We ran DFT (PBEsol) on AlB2-type TiB2 (P6/mmm) (-3% biaxial strain in the (0001) plane) and found that its strain normal to the (0001) plane is 1.446 %.

We ran DFT (PBEsol) on Zn2(NH2)F3 (Cm) and found that its computed band gap is 3.22 eV.

When silicon-I is calculated with GW (G₀W₀@PBE), the computed smallest direct gap is 3.191 eV. When Si (Fd-3m) is measured, the smallest direct gap is 3.37 eV (0 K, at Gamma point).

We ran DFT-LDA on BaPbO3 (Imma) and found that its volume is 15.6 Å³/atom. Experiment gives it a volume of 15.44 Å³/atom (diffraction).

When LaNi2P2 (I4/mmm) is calculated with r2SCAN meta-GGA, the resistivity times mean free path, ρλ (along c) is 13.10 10⁻¹⁶ Ω m².

We ran DFT (PBEsol) on CdSi2 (P-3m1) and found that its density is 4.859 g/cm³, its mean distance to the nearest neighbour is 2.533 Å, its lattice constant a is 3.704 Å, its lattice constant c is 4.849 Å and its mean distance from the Cd site to its 6 nearest neighbours is 2.877 Å.

We ran r2SCAN meta-GGA on BaMg4Ge2 (P42/mnm) and found that its density is 3.72 g/cm³, its energy above competing phases is 51 meV/atom, its cohesive energy is 2.76 eV/atom and its states at Fermi level is 0.36 per eV per atom.

We ran r²SCAN, static, by perturbation theory on Mg2ScTaO6 (R3) and found that its powder-averaged static d is 3.72 pm/V and its largest static d for like polarisations is 8.11 pm/V.

We ran rev-vdW-DF2 on AlBrCl4 (C2/c) and found that its formation energy is -1.16 eV/atom.

When the (001) surface of rock-salt LiBr (Fm-3m) (16.2 Å film) is calculated with HSE06@PBE, the computed smallest direct gap is 6.098 eV. Experiment gives bulk LiBr (rock salt, Fm-3m) a band gap of 7.6 eV (mostly low-temperature values).

When Ba2NiO3 (Cmcm) (transition: Néel) is calculated with r²SCAN+U fit to orders, the Curie-Weiss temperature by the fit to orders is -546 K, the magnon bandwidth by the fit to orders is 135 meV and the magnon speed by the fit to orders is 58.7 km/s.

When AlBN2 (P3m1) (biaxially strained by -2.4% in the (10-10) plane) is calculated with AM05, the volume is 8.0 Å³/atom.

When w-aluminum nitride is calculated with DFT-LDA, the hole mass (harmonic mean over directions) is 0.675 m_e.

When Li3CuFe2O6 (C2/m) is calculated with r²SCAN+U, the largest atomic moment is 3.98 μB, the magnetisation is 0.00 T and the lead of parallel spins over the best other order is -6 meV per magnetic atom.

When rhombohedral lead metaniobate (R3m) is calculated with HSE06 hybrid DFT, the computed least direct gap is 4.15 eV, the computed band gap with spin-orbit coupling is 4.07 eV, the density is 6.50 g/cm³ and the energy above competing phases is -6 meV/atom. When it is measured, the density is 6.48 g/cm³ (changbaiite).

We ran DFT (PBEsol) on YLu2B6 (R-3m) and found that its transverse speed of sound in a polycrystal is 4.594 km/s and its elastic Debye temperature is 670.0 K.

We ran DFT (PBEsol) on LiSc2O3 (I41/amd) and found that its formation energy is -3.08 eV/atom.

When La2GeI2 (R-3m) (temperature: 300, bands: hse06, carriers: holes, doping: 19) is calculated with strained cells' levels (r²SCAN, without spin-orbit coupling), the holes' deformation potential is 1.6 eV.

When CsLiP2O6 (P1) is calculated with r2SCAN meta-GGA, the computed least direct gap is 6.33 eV.

We ran r2SCAN meta-GGA on Lu (P63/mmc) and found that its resistivity at 300 K is 51.2 μΩ cm. Measurements on Lu (P63/mmc) find a resistivity of 58.2 μΩ cm (hexagonal, 290 to 300 K).

We ran r2SCAN meta-GGA on NaMgBi (Pnma) and found that its density is 5.08 g/cm³, its energy above competing phases is 12 meV/atom and its cohesive energy is 2.21 eV/atom.

When KFe4O7 (P312) is calculated with r2SCAN meta-GGA, the volume is 12.8 Å³/atom.

When rubidium hydride (Cmcm) is calculated with a fit to the RPA's screening (on r²SCAN's bands), the inverse range of the screening is 1.16 Å⁻¹.

We ran r²SCAN, of the electrons alone on Cs6O2Te (P31m) and found that its birefringence is 0.023 and its refractive index is 1.914.

When Hf2GeSiO8 (C2) is calculated with DFT (PBEsol), the density is 3.408 g/cm³, the mean distance to the nearest neighbour is 1.722 Å and the mean distance from Hf to its 4 nearest neighbours is 1.923 Å.

When ScCoBe4 (Cmmm) is calculated with r2SCAN meta-GGA, the density is 3.61 g/cm³, the cohesive energy is 4.20 eV/atom and the states at Fermi level is 0.35 per eV per atom.

We ran DFT (PBEsol) on the (001) B1 cesium iodide surface (11.5 Å slab) and found that its surface energy is 0.08 J/m2.

When RaNbO3F (Cmc21) is calculated with r2SCAN meta-GGA, the density is 6.50 g/cm³, the energy above competing phases is 67 meV/atom and the cohesive energy is 6.15 eV/atom.

When LiSrF3 (Pm-3m) is calculated with r2SCAN meta-GGA, the volume is 11.1 Å³/atom.

When CdZrF6 (Fm-3m) (compare: mixture) is calculated with PBE against the same mixture, the energy in PBE above the mixture of its competing phases is -53 meV per atom.

We ran r²SCAN, averaged at 300 K on HgAsO3 (P-31m) and found that its mean hole mass is 0.80 mₑ.

We ran DFT (PBEsol) on GaAlSb2 (P-4m2) and found that its mean linear thermal expansion at 300 K in the full quasi-harmonic approximation by PBEsol is 5.6 10⁻⁶/K and its share of the other modes' expansion at 300 K that stiffening modes cancel, by PBEsol is 26 %.